DFT results

According to vdW-DF-cx, ilmenite NiTiO3 [R-3] has a spin moment of nickel of 1.46 μB. As measured, it has an ordered moment of 2.25 μB (powder, for Ni, neutron diffraction).